DFT results

HSE06 hybrid DFT run on B2 PdTi finished: volume = 15.7 Å³ per atom [observed: volume 16.08 Å³/atom (diffraction)]
r2SCAN meta-GGA run on Pd₄Sb [I4/m, #87] finished: volume = 15.9 Å³ per atom
MACE-MPA-0 (machine-learned potential) run on ordered Mg₀.₇₅Hg₀.₂₅S [P4̄3m, #215], biaxially strained by +1% in the (110) plane finished: volume = 24.4 Å³ per atom
r2SCAN meta-GGA run on ordered CdSn₀.₅Si₀.₅P₂ [I4̄, #82] finished: volume = 23.3 Å³ per atom
r2SCAN meta-GGA run on Zr3Fe2Pd2As4 [Pm] finished: volume = 17.6 Å³ per atom
r2SCANh run on 1:2 ordered perovskite Ta₂MgBa₃O₉ finished: volume = 13.6 Å³ per atom [observed: volume 13.65 Å³/atom (diffraction)]
revTPSS run on B2 TiRu [Pm-3m] finished: volume = 14.3 Å³ per atom [observed: volume 14.47 Å³/atom (diffraction)]
r2SCAN meta-GGA run on Ga₂MgSiN₄ [I4̄2m, #121] finished: volume = 11.0 Å³ per atom
r2SCAN meta-GGA run on CeRh [Cmcm] finished: volume = 21.6 Å³ per atom
PET-OMAD-S+D3(BJ) (machine-learned potential) run on KRbO [P4₂/mmc, #131] finished: volume = 21.9 Å³ per atom
r2SCAN meta-GGA run on IrNi4Zn5 [P4/mmm] finished: volume = 12.0 Å³ per atom
r2SCAN meta-GGA run on RhFeV₂ [Pmma, #51] finished: volume = 13.3 Å³ per atom
r2SCAN+D3(BJ) run on MoNb₂TiS₈ [Imm2, #44] finished: volume = 19.0 Å³ per atom
r2SCAN+U run on Fe₃₈O₃₉ [P1̄, #2] finished: volume = 10.3 Å³ per atom
r2SCAN meta-GGA run on BaZrO3 [R-3] finished: volume = 16.4 Å³ per atom [observed: BaZrO3 (Pm-3m): volume 14.73 Å³/atom (diffraction)]
r2SCAN meta-GGA run on Pr5Sn4 [Pnma] finished: volume = 32.1 Å³ per atom